Computed values

crystal	symmetry	system	experiment	theory	remark	result
InAgS$_2$	P4$_2$/m	-	-	GGA-PBE	-	magnetic moment 0.00 μB/atom
Rb$_2$Ba$_2$O$_6$	I2$_1$3	-	-	r2SCAN meta-GGA	-	volume 17.9 Å³/atom
ordered Ge$_{0.5}$Si$_{0.5}$C	R3m	-	-	GGA-PBE	-	volume 11.9 Å³/atom
AgNCO	R3m	on the lattice of NaNCO	-	DFT-LDA	-	calculated band gap 1.60 eV
BeB$_2$N$_2$	P3m1	-	-	r2SCAN meta-GGA	-	density 3.01 g/cm³; cohesive energy 5.81 eV/atom
Cs2LiScI6	Fm-3m	-	-	HSE06 with spin-orbit coupling	-	calculated band gap 3.01 eV
NiW	P4/mmm	on the lattice of NiFe	-	GGA-PBEsol	-	calculated band gap 0.00 eV
CsV2F6	Fd-3m	-	-	GGA-PBE	-	formation energy -2.84 eV/atom
TaS$_2$	-	2D form	-	r2SCAN+rVV10	doubtful: it includes the strain energy of another functional's geometry	formation energy -1.17 eV/atom
Cu3FeS8	R-3	-	Cu3FeS8 (fukuchilite, Pa-3): density 4.86 g/cm³ (natural mineral, intergrown with pyrite and covellite)	GGA-PBE	-	density 4.49 g/cm³; energy above competing phases 38 meV/atom; cohesive energy 3.53 eV/atom; states at Fermi level 0.38 per eV per atom
Al$_2$MgH$_8$	C2	-	Al2MgH8 (P-3m1): formation enthalpy -70.6 kJ/mol (powder, 298.15 K, calorimetry)	vdW-DF-cx	-	formation energy -0.01 eV/atom
InAlZnSe$_4$	I$\bar{4}$	-	-	PET-OMAD-S (machine-learned potential)	-	formation energy -0.68 eV/atom
BiMn	P6$_3$/mmc	(10$\bar{1}$0) surface, 7.5 Å slab	-	GGA-PBE	-	surface energy 0.62 J/m2
AgF2	P21/c	sheet, 2 layers	-	PBE+D3(BJ)	-	cleavage energy 0.57 J/m2
Ba$_3$AgKTe$_3$	P4/mmm	-	-	r2SCAN+rVV10	-	magnetic moment 0.00 μB/atom
SrNaSb	P$\bar{6}$2m	-	-	PET-MAD-S 1.6 (machine-learned potential)	-	elastic constant C44 25.68 GPa; Poisson's ratio (Hill average) 0.197; longitudinal speed of sound in a polycrystal 3.847 km/s; transverse speed of sound in a polycrystal 2.364 km/s; elastic Debye temperature 245.4 K
ordered In$_{0.25}$Al$_{0.75}$N	P3m1	neutral V$_{\mathrm{N}}$ (site 3 of 4), 32-atom simulation cell, with respect to the elemental phases	-	GGA-PBE	doubtful: it includes the strain energy of another functional's geometry	formation energy 5.18 eV
Ba2SeS3	P1	-	-	G0W0@r2SCAN (with r2SCAN's spin-orbit coupling added)	-	calculated least direct gap by G0W0 with spin-orbit coupling 3.14 eV; calculated excess of the least direct gap over the band gap by G0W0 with spin-orbit coupling 0.31 eV
Fe$_5$Co$_4$Ge$_3$O$_{16}$	C2	-	-	r2SCAN meta-GGA	-	density 5.69 g/cm³; energy above competing phases 19 meV/atom; cohesive energy 5.08 eV/atom
Y$_2$Ce$_3$O$_9$	C2	non-spin-polarized	-	r2SCAN meta-GGA	-	volume 14.2 Å³/atom
magnesium-doped GaN containing 29 mol% AlN, with a dopant concentration of 10^16.5 cm⁻³, after growth in 10^0 bar of hydrogen at 1000 °C and anion share 1 followed by annealing at 900 °C	-	-	-	r2SCAN	hydrogen from H2 or its compound with the anion, whichever gives it the lower chemical potential	Fermi level at 300 K 0.239 eV
HoZnBiO	P4/nmm	temperature: 300	-	a constant relaxation time in r2SCAN with spin-orbit coupling	-	Seebeck coefficient without doping at 300 K -9 μV/K
VNbB$_4$	Immm	-	-	r2SCAN meta-GGA	-	bulk modulus 274 GPa
AlB$_2$N$_3$	I$\bar{4}$m2	-	-	GGA-PBEsol	-	electron effective mass 0.43 m_e
BeZnSeTe	P3m1	-1% biaxial strain in the (0001) plane	-	HSE06+D3(BJ)	-	calculated band gap 2.46 eV
HfCu$_2$K$_2$Te$_4$	C222	-	-	r2SCAN+rVV10	-	volume 29.7 Å³/atom
rock-salt SnSb	-	-	density 6.94 g/cm³ (B1)	r2SCAN+rVV10	-	density 7.02 g/cm³; cohesive energy 3.14 eV/atom; states at Fermi level 0.37 per eV per atom
Cd$_4$AuCsAs$_2$	R$\bar{3}$m	-	-	GGA-PBEsol	-	phonon-limited resistivity at 300 K along the best direction 10.71 μΩ cm; ratio of the highest to the lowest resistivity by direction 51.60; resistivity at 300 K of a square wire 8 nm wide 28.1 μΩ cm
SnHf$_2$S$_6$	C2/m	2D form, thickness of 2 layers	-	rev-vdW-DF2	-	cleavage energy 0.31 J/m2
brucite-type CdO$_2$H$_2$	-	-	formation enthalpy -1.1557 eV/atom (298 K)	r2SCAN+D4	-	formation energy -1.18 eV/atom
LaCu4Ga2	I4/mmm	-	-	r2SCAN meta-GGA	-	density 8.11 g/cm³; cohesive energy 3.85 eV/atom; states at Fermi level 0.351 per eV per atom
Cu$_2$LaKSb$_2$	P$\bar{3}$m1	-	-	DFT-LDA	-	density 6.02 g/cm³; states at Fermi level 0.203 per eV per atom